{"compound": "C6H8KNO4", "space_group": "C2/c", "method": "HSE06 hybrid DFT", "calculated minimum vertical gap between the valence and conduction bands [eV]": 4.14, "calculated band gap with SOC [eV]": 4.12}
{"compound": "Cs2Mg2Te3", "space_group": "C2/m", "method": "HSE06 hybrid DFT", "calculated minimum vertical gap between the valence and conduction bands [eV]": 2.59}
{"compound": "TiMnLiF6", "space_group": "P321, trigonal", "method": "r2SCAN+U", "calculated minimum vertical gap between the valence and conduction bands [eV]": 2.10}
{"compound": "Ba2SrO5", "space_group": "I4/mmm, tetragonal", "method": "r2SCAN meta-GGA", "calculated minimum vertical gap between the valence and conduction bands [eV]": 2.32}
{"compound": "FeTb7I12", "space_group": "R-3, rhombohedral", "method": "r2SCAN+rVV10", "remark": "4f levels left out", "calculated minimum vertical gap between the valence and conduction bands [eV]": 0.26}
{"compound": "potassium pentaselenide", "space_group": "P212121, orthorhombic", "method": "HSE06 hybrid DFT", "calculated minimum vertical gap between the valence and conduction bands [eV]": 1.63}
{"compound": "HgMgS2", "space_group": "Cm, monoclinic", "method": "HSE06 hybrid DFT", "calculated minimum vertical gap between the valence and conduction bands [eV]": 2.05, "calculated band gap with SOC [eV]": 2.03, "calculated spin-orbit-corrected direct band-gap energy [eV]": 2.03}
{"compound": "Mg2VN3", "space_group": "Cmc21", "method": "HSE06 hybrid DFT", "calculated minimum vertical gap between the valence and conduction bands [eV]": 3.42}
{"compound": "CsNdO2", "space_group": "P63/mmc", "method": "HSE06 hybrid DFT", "remark": "4f levels left out", "calculated minimum vertical gap between the valence and conduction bands [eV]": 4.32}
{"compound": "Ga2TeS2", "space_group": "I41md", "method": "GW (G0W0@r2SCAN)", "calculated minimum vertical gap between the valence and conduction bands [eV]": 3.65, "QP weight at the VBM": 0.77, "quasiparticle renormalization factor Z at the CBM": 0.79, "calculated band gap with SOC [eV]": 3.40, "calculated spin-orbit-corrected direct band-gap energy [eV]": 3.48}
{"compound": "KCuThS3", "space_group": "Cmcm", "method": "HSE06 hybrid DFT", "calculated minimum vertical gap between the valence and conduction bands [eV]": 3.03, "calculated band gap with SOC [eV]": 2.98, "calculated spin-orbit-corrected direct band-gap energy [eV]": 3.02, "observed": "band gap = 2.95 eV (optical measurement)"}
{"compound": "W2O11P2", "space_group": "P21/m, monoclinic", "method": "HSE06 hybrid DFT", "calculated minimum vertical gap between the valence and conduction bands [eV]": 3.86, "calculated band gap with SOC [eV]": 3.82, "calculated spin-orbit-corrected direct band-gap energy [eV]": 3.85}
{"compound": "SrLiN", "space_group": "P42/mmc, tetragonal", "method": "r2SCAN meta-GGA", "calculated minimum vertical gap between the valence and conduction bands [eV]": 1.23}
{"compound": "CrCaGe2O6", "space_group": "P21/c, monoclinic", "method": "HSE06 hybrid DFT", "calculated minimum vertical gap between the valence and conduction bands [eV]": 2.09}
{"compound": "MgCa3Br6Cl2", "space_group": "C2/m, monoclinic", "method": "HSE06 hybrid DFT", "calculated minimum vertical gap between the valence and conduction bands [eV]": 5.41, "calculated band gap with SOC [eV]": 5.33}
{"compound": "In2CS", "space_group": "I-42d", "method": "HSE06 hybrid DFT", "calculated minimum vertical gap between the valence and conduction bands [eV]": 1.45}
{"compound": "MnIn5I7", "space_group": "Cm", "method": "r2SCAN+U+rVV10", "calculated minimum vertical gap between the valence and conduction bands [eV]": 1.54, "calculated band gap with SOC [eV]": 1.29}
{"compound": "Sn2Mg2As3P", "space_group": "C2, monoclinic", "method": "HSE06 hybrid DFT", "calculated minimum vertical gap between the valence and conduction bands [eV]": 1.49, "calculated band gap with SOC [eV]": 1.42}
{"compound": "WBa3N4", "space_group": "Pbca, orthorhombic", "method": "HSEsol", "calculated minimum vertical gap between the valence and conduction bands [eV]": 2.87, "density [g/cm³]": 6.45, "E_hull (compound itself excluded from the hull) [meV per atom]": -185}
{"compound": "VCr2O5", "space_group": "I41/amd, tetragonal", "method": "HSE06 hybrid DFT", "calculated minimum vertical gap between the valence and conduction bands [eV]": 2.46}
{"compound": "NaBNH5", "space_group": "Pbca", "method": "HSE06 hybrid DFT", "calculated minimum vertical gap between the valence and conduction bands [eV]": 5.76, "calculated band gap with SOC [eV]": 5.55}
{"compound": "CdCu2GeTe2S2", "space_group": "C2, monoclinic", "method": "HSEsol", "calculated minimum vertical gap between the valence and conduction bands [eV]": 1.14, "density [g/cm³]": 5.63, "E_hull (compound itself excluded from the hull) [meV per atom]": 29}
{"compound": "FeCs2Cl5", "space_group": "P21/c, monoclinic", "method": "r2SCAN+U+rVV10", "calculated minimum vertical gap between the valence and conduction bands [eV]": 1.81}
{"compound": "VHgAgO4", "space_group": "C2, monoclinic", "method": "HSE06 hybrid DFT", "calculated minimum vertical gap between the valence and conduction bands [eV]": 3.23, "calculated band gap with SOC [eV]": 2.76, "calculated spin-orbit-corrected direct band-gap energy [eV]": 3.20}
{"compound": "Zn2Cu2Sr3As4", "space_group": "P-3m1, trigonal", "method": "HSE06 hybrid DFT", "calculated minimum vertical gap between the valence and conduction bands [eV]": 0.51, "calculated band gap with SOC [eV]": 0.45, "calculated spin-orbit-corrected direct band-gap energy [eV]": 0.45}
{"compound": "Cd2AsBr", "space_group": "I-42d, tetragonal", "method": "HSE06 hybrid DFT", "calculated minimum vertical gap between the valence and conduction bands [eV]": 1.45, "calculated band gap with SOC [eV]": 1.37}
{"compound": "pyrochlore scandium pyrogermanate", "method": "HSE06 hybrid DFT", "calculated minimum vertical gap between the valence and conduction bands [eV]": 5.71, "calculated band gap with SOC [eV]": 5.60}
{"compound": "PaNaRb2Te4", "space_group": "P2/m, monoclinic", "method": "HSE06 hybrid DFT", "calculated minimum vertical gap between the valence and conduction bands [eV]": 1.75, "calculated band gap with SOC [eV]": 1.41, "calculated spin-orbit-corrected direct band-gap energy [eV]": 1.57}
{"compound": "Bi2NdO4Cl", "space_group": "P4/mmm, tetragonal", "method": "HSE06 hybrid DFT", "remark": "4f levels left out", "calculated minimum vertical gap between the valence and conduction bands [eV]": 2.71, "calculated band gap with SOC [eV]": 2.10, "calculated spin-orbit-corrected direct band-gap energy [eV]": 2.58}
{"compound": "TaLaN3", "space_group": "P21/c, monoclinic", "method": "HSE06 hybrid DFT", "calculated minimum vertical gap between the valence and conduction bands [eV]": 1.54, "calculated band gap with SOC [eV]": 1.43, "calculated spin-orbit-corrected direct band-gap energy [eV]": 1.54}
{"compound": "yttrium selenate", "space_group": "R-3c, rhombohedral", "method": "HSE06 hybrid DFT", "calculated minimum vertical gap between the valence and conduction bands [eV]": 6.39, "calculated band gap with SOC [eV]": 6.39}
{"compound": "RuRbCl6", "space_group": "Cccm, orthorhombic", "method": "r2SCAN+rVV10", "calculated minimum vertical gap between the valence and conduction bands [eV]": 0.97}